Computed values

We ran r2SCAN on tetragonal MnNiPtZn in I-4m2 and found that its colour CIELAB (L*) is 84, its colour CIELAB (a*) is 0.00, its colour CIELAB (b*) is 2 and its colour CIELAB (C*) is 2. When non-crystalline 58.6ZrO2–14.9La2O3–13.8TiO2–12.6SiO2 (mol%) is calculated with r2SCAN+rVV10 (remark: a learned potential made the glass; this method failed its lab check; its conductivities tend to be low), the Allen-Feldman thermal conductivity (100 K) is 0.415 W/(m K), the Allen-Feldman thermal conductivity (150 K) is 0.577 W/(m K), the Allen-Feldman thermal conductivity (200 K) is 0.692 W/(m K), the Allen-Feldman thermal conductivity (250 K) is 0.773 W/(m K), the Allen-Feldman thermal conductivity (400 K) is 0.899 W/(m K) and the Allen-Feldman thermal conductivity (500 K) is 0.938 W/(m K). When Mn5Si3-type Zr5Si3 in P63/mcm is calculated with r2SCAN, the plasma energy is 2.8 eV, the root mean square Fermi speed is 0.41 ×10⁶ m/s, the coupling weighted logarithmic mean phonon energy is 20 meV, the coupling weighted root mean square phonon energy is 23 meV, the lambda times mean square phonon energy is 140 meV² and the phonon energy below which half of lambda lies is 19 meV. We ran HSE06 on S vacancy in Ag2CdSiSe2S2 in C2 and found that its transition level above valence band (+2/0) is 0.44 eV, its transition level below conduction band (+2/0) is 1.28 eV, its transition level above valence band (0/-1) is 1.56 eV and its transition level below conduction band (0/-1) is 0.15 eV. We ran r2SCAN + SOC on trigonal Cl6SnV in P-31c and found that its orbital moments (spins along [1 0 −0.10], V) is -0.026 μB. We ran r2SCAN+rVV10 on orthorhombic F2OSi in Pbcm and found that its field gradient Vzz (Si) is -1.77 ×10²¹ V/m², its field gradient's asymmetry (Si) is 0.98, its field gradient Vzz (O) is 9.98 ×10²¹ V/m², its field gradient's asymmetry (O) is 0.10, its quadrupole coupling size (O) is 6.18 MHz and its highest NQR line (O) is 1.85 MHz. When CsCl-type TaW is calculated with r2SCAN, the plasma frequency is 8.06 eV, the rms Fermi velocity is 7.21 ×10⁵ m/s and the resistivity times mean free path is 6.22 ×10⁻¹⁶ Ω m². When hexagonal AlC2Mo2Nb in P63/mmc is calculated with PBEsol, the lowest optical phonon at the zone centre (negative if imaginary) is 57.88 cm⁻¹, the resistivity from phonons at 300 K (in the basal plane) is 29.04 μΩ cm, the resistivity from phonons at 300 K (along c) is 74.62 μΩ cm, the electron-phonon coupling constant λ is 0.586 and the electrons' mean free path at 300 K is 3.501 nm. We ran EAM (force field) on tetragonal Au4Ti in I4/m (-0.75% strain applied along the [100] axis) and found that its volume is 17.4 Å³ per atom. When tetragonal CoHf4 in I4/m is calculated with r2SCAN + SOC, the orbital moments (spins along c, Hf) is -0.004 μB and the orbital moments (spins along c, Co) is 0.073 μB. When orthorhombic Cs3NbSe4 in Pnma is calculated with r2SCAN+rVV10, the formation energy is -1.40 eV per atom. When triclinic Cl4CsHg2In in P1 is calculated with r2SCAN+rVV10, the nearest neighbours (In–Cl) is 2.37 Å, the nearest neighbours (Hg–Hg) is 3.35 Å and the nearest neighbours (Cs–Cl) is 3.54 Å. We ran r2SCAN on TaWIr6 in P-6m2 and found that its volume is 14.6 Å³ per atom. We ran r2SCAN+rVV10 on Pb2TeSe in I41/amd and found that its density is 8.15 g/cm³, its energy above competing phases is 24 meV/atom and its cohesive energy is 3.41 eV/atom. We ran r2SCAN+rVV10 on the (1 0 0) surface of orthorhombic PbC2O4·2H2O in Pnma (2 O termination above PbH2, from the bulk band edges) and found that its surface electron affinity is 2.97 eV. We ran r2SCAN on tetragonal PdSnTi2 in I4/mmm and found that its mean Bader basin volume (Ti) is 12.1 Å³, its mean Bader basin volume (Pd) is 22.1 Å³ and its mean Bader basin volume (Sn) is 22.7 Å³. Experimentally, LuVO4 (I41/amd) has a band gap of 3.87 eV (luminescence excitation spectra). When scheelite-type LuVO4 in I41/a is calculated with B1WC, the theoretical band gap is 3.98 eV. We ran LDA on monoclinic Al2GaInO6 in Cm (remark: doubtful: it includes the strain energy of another functional's geometry) and found that its formation energy is -2.61 eV per atom. We ran r2SCAN+rVV10 on SmBr3 in Cmcm and found that its hole mass (along c) is 0.42 m_e, its hole mass (along b) is 2.7 m_e and its hole mass (along a) is 3.9 m_e. When Rb2MgCl4 in I4/mmm is calculated with r2SCAN+rVV10, the electrons per atom (filled shells, Rb 4p) is 6.0, the band centre from the valence band top (filled shells, Rb 4p) is -8.42 eV, the electrons per atom (filled shells, Cl 3p) is 5.8 and the band centre from the valence band top (filled shells, Cl 3p) is -1.07 eV. When tetragonal zinc carbodiimide in I-42d is calculated with r2SCAN, the largest Pockels coefficient is 1.13 pm/V, the largest n3r is 5.75 pm/V and the largest n3r over the permittivity along the field is 0.87 pm/V. When La5Cu2Al in I4/mcm is calculated with r2SCAN, the log moment slope with log volume is 3.93 and the hydrostatic bulk modulus is 39.4 GPa. When monoclinic Cu2NiO6Pa in C2/c is calculated with r2SCAN+U, the electrons per atom (filled shells, Pa 5f) is 1.4, the band centre from the valence band top (filled shells, Pa 5f) is -2.48 eV, the electrons per atom (filled shells, O 2p) is 4.9 and the band centre from the valence band top (filled shells, O 2p) is -3.06 eV. We ran r2SCAN+rVV10 with the gap of HSE06, with independent particles on orthorhombic magnesium germanium nitride in Pna21 and found that its highest principal long-wave refractive index is 2.10 and its energy of the single oscillator that stands for its dispersion is 8.8 eV.